TaLuSr2O6 in R-3, #148; r2SCAN+rVV10; crystal density 7.57 g/cm^3; decomposition energy (negative if stable) 8 meV per atom; atomisation energy per atom 6.89 eV per atom
Ag3MgLi2 in P-3m1, #164; PBEsol; crystal density 6.245 g/cm^3; average distance from each atom to its closest neighbor 2.712 Å; length of lattice vector a 4.493 Å; lattice parameter c 5.503 Å; mean nearest-neighbour (NN) distance of magnesium for a coordination number of 8 2.778 Å; mean nearest-neighbour (NN) distance of lithium for a coordination number of 8 2.740 Å
AlAg5O2 in P-3m1, #164; r2SCAN; crystal density 8.79 g/cm^3; decomposition energy (negative if stable) 17 meV per atom; atomisation energy per atom 4.03 eV per atom; N(E_F) 0.15 per eV per atom
zinc-blende SiGe in F-43m, -0.8% biaxial strain in the (001) plane; PBEsol; crystal density 3.937 g/cm^3; average distance from each atom to its closest neighbor 2.398 Å; shortest Si–X distance (X in the first shell) 2.398 Å; longest Si bond length in the first coordination shell 2.398 Å; ε_zz (z normal to the (001) plane) 0.619 %
CoFeSi in P-3m1, #164; PBE; crystal density 7.22 g/cm^3; decomposition energy (negative if stable) 49 meV per atom; atomisation energy per atom 5.23 eV per atom; N(E_F) 0.45 per eV per atom
Bi2LaK3 in Ibam, #72; r2SCAN; crystal density 3.89 g/cm^3; decomposition energy (negative if stable) 74 meV per atom; atomisation energy per atom 2.55 eV per atom
vanadium(III) fluoride (VF3) in Pnma, #62; r2SCAN+U+rVV10; crystal density 3.63 g/cm^3; decomposition energy (negative if stable) -129 meV per atom [lab value: VF3 (R-3c): density 3.363 g/cm³ (292 K)]
CdTl2GeTe4 in I-42m, #121; r2SCAN+rVV10; crystal density 7.24 g/cm^3; decomposition energy (negative if stable) -14 meV per atom; atomisation energy per atom 2.84 eV per atom
CuAgRb2F6 in I4/mmm, #139; r2SCAN; crystal density 5.00 g/cm^3; decomposition energy (negative if stable) -18 meV per atom; atomisation energy per atom 3.61 eV per atom
Bi3Ag5O12 in R-3, #148; r2SCAN; crystal density 8.35 g/cm^3; decomposition energy (negative if stable) 50 meV per atom; atomisation energy per atom 3.29 eV per atom; N(E_F) 0.23 per eV per atom
Ta2Ca3Na2O9 in R32, #155; PBE; crystal density 4.84 g/cm^3; decomposition energy (negative if stable) 66 meV per atom; atomisation energy per atom 6.00 eV per atom
EuIn2Ge2 in P4mm; PBEsol; crystal density 6.239 g/cm^3; average distance from each atom to its closest neighbor 2.838 Å; length of lattice vector a 4.422 Å; lattice parameter c 7.169 Å; mean nearest-neighbour (NN) distance of germanium for a coordination number of 5 2.897 Å
YGaCl in P-3m1; r2SCAN+rVV10; crystal density 4.50 g/cm^3; decomposition energy (negative if stable) -6 meV per atom; atomisation energy per atom 4.53 eV per atom; N(E_F) 0.16 per eV per atom
MgRuSn4 in I4/mcm; r2SCAN+rVV10; crystal density 7.77 g/cm^3; decomposition energy (negative if stable) -32 meV per atom; atomisation energy per atom 3.94 eV per atom; N(E_F) 0.22 per eV per atom
V4SeS3 in Cmcm; r2SCAN; crystal density 4.81 g/cm^3; decomposition energy (negative if stable) 11 meV per atom; atomisation energy per atom 5.00 eV per atom
lead squarate (PbC4O4) in I4/mcm, #140; r2SCAN+rVV10; crystal density 4.74 g/cm^3; decomposition energy (negative if stable) 340 meV per atom; atomisation energy per atom 5.78 eV per atom
FeNi2NaO6 in P-1, #2; r2SCAN; crystal density 4.26 g/cm^3; decomposition energy (negative if stable) 72 meV per atom; atomisation energy per atom 4.45 eV per atom
CaNi(CN)2 in Cm; r2SCAN+rVV10; crystal density 3.03 g/cm^3; atomisation energy per atom 5.59 eV per atom
cubic Laves phase Ni2Ca; r2SCAN; crystal density 5.80 g/cm^3; decomposition energy (negative if stable) -6 meV per atom; atomisation energy per atom 3.92 eV per atom; N(E_F) 0.74 per eV per atom
tin(II) carbonate (SnCO3) in R3m, #160; r2SCAN; crystal density 4.51 g/cm^3; decomposition energy (negative if stable) 204 meV per atom; atomisation energy per atom 5.21 eV per atom
CoTa2 in I4/mcm, #140; PBEsol; crystal density 15.48 g/cm^3; average distance from each atom to its closest neighbor 2.543 Å; length of lattice vector a 6.059 Å; lattice parameter c 4.920 Å; ⟨d_NN⟩ (Co site, 10-fold coordination) 2.560 Å [lab value: a = 6.116, c = 4.969 Å (diffraction)]
Pt6CrGe in I-42m, #121; PBE; crystal density 17.52 g/cm^3; decomposition energy (negative if stable) 39 meV per atom; atomisation energy per atom 5.38 eV per atom; N(E_F) 0.89 per eV per atom
Pd6Lu6Sm3H in R3, #146, spin-restricted; r2SCAN; crystal density 10.07 g/cm^3; N(E_F) 0.87 per eV per atom
rubidium hexafluorotantalate (RbTaF6) in R-3, #148; r2SCAN; crystal density 4.86 g/cm^3; decomposition energy (negative if stable) -58 meV per atom; atomisation energy per atom 5.27 eV per atom